Calculated properties

With r2SCAN+SOC, we obtain for InCuSSe (No. 24) (uniaxial strain ε = -2.25% along [001]) a computed energy band gap of 0.2 eV. Measurements on unstrained InCuSSe (alloy, I-42d) find a band gap of 1.2 eV.